Calculated properties

| compound | space group | case | theory | result | measured |
|---|---|---|---|---|---|
| ordered Cs0.5Na0.5AgTe | P-6m2, hexagonal | gap: HSE06, wavelength: 589, thickness: 500 | r2SCAN+rVV10 with independent particles and HSE06's gap | IPA optical dielectric constant 6.89 | - |
| vacancy-ordered double perovskite cesium hexachlorotitanate | - | +1.6% (001) biaxial strain | PBE | calculated E_g 2.23 eV | Cs2TiCl6 (Fm-3m): optical gap 2.54 eV (film, optical absorption onset) |
| InAuAgSb | P3m1, trigonal | - | PET-OMat-S (machine-learned potential) | c44 24.56 GPa; ν_H 0.392 | - |
| ZrTaV2Si4 | Pmmm, orthorhombic | - | MACE-MPA-0 (machine-learned potential) | E_form -0.28 eV per atom | - |
| Ag2Nb4O11 | Cc, monoclinic | - | r²SCAN | E_form -2.42 eV per atom | - |
| Te3O5F2 | P21 | - | r2SCAN+rVV10 | static dielectric constant κ 18.1 | - |
| TiVO4 | Pc, monoclinic | - | r2SCAN+U | crystal density 4.47 g cm⁻³; signed distance to the hull of all other phases (positive above) 16 meV/atom | - |
| BaZn2SnBi | P4/nmm | - | r²SCAN | resistivity ρ at 300 K 31.8 micro-ohm cm | - |
| half-Heusler titanium nickel tin | F-43m, cubic | - | GW (G0W0 from PBE) | calculated direct gap E_g,dir 1.673 eV | - |
| Gd2PBr2 | P-3m1, trigonal | - | r2SCAN+rVV10 | E_form -1.99 eV per atom | - |
| BiMgO2Cl | P4mm, tetragonal | - | r2SCAN+rVV10 | calculated E_g 2.74 eV | - |
| KCu2Se2 | I4/mmm | - | optB88-vdW | density of states within about 0.2 eV of the Fermi energy 0.499 states/eV per atom | - |
| AlBN2 | P-4m2, tetragonal | -1% (110) biaxial strain | PBEsol | calculated direct gap E_g,dir 2.850 eV | - |
| PbZnTe2 | P63mc, hexagonal | 2D form, N = 2 layers | LDA | energy of cleavage 0.19 J m⁻² | - |
| CoMnSe4 | P2/m, monoclinic | - | r²SCAN | crystal density 5.97 g cm⁻³; signed distance to the hull of all other phases (positive above) 80 meV/atom; cohesive energy 3.44 eV per atom; DOS at E_F 0.32 per eV per atom | - |
| Sn3V2O8 | C2, monoclinic | 2D form, N = 3 layers | rev-vdW-DF2 | average electron effective mass 2.54 m0 | - |